TiTaN2 (space group No. 187) by r2SCAN meta-GGA -> atomic volume 10 A^3/atom
ThSi2-type YSi2 (space group I41/amd) by r2SCAN meta-GGA -> atomic volume 19 A^3/atom; vs experiment: YSi2 (P6/mmm): volume 17.71 Å³/atom (diffraction)
MgZrO3 (space group No. 167) by HSE06 hybrid DFT -> atomic volume 12 A^3/atom
Hf5Mn4Cu (space group P4/mmm) by DFT (PBEsol) -> atomic volume 15 A^3/atom
tetragonal Mo5Si3 by r2SCAN meta-GGA -> atomic volume 14 A^3/atom; vs experiment: volume 14.17 Å³/atom (diffraction)
YLi2Sn2 (space group P4/nmm) by r2SCAN meta-GGA (remark: doubtful: it relaxed to a cell whose proportions differ from the given one's by over 8%) -> atomic volume 22 A^3/atom
Ca2Ag3Ga4Al (space group No. 115) by r2SCAN meta-GGA -> atomic volume 20 A^3/atom
SbP (space group C2) by r2SCAN+rVV10 -> atomic volume 27 A^3/atom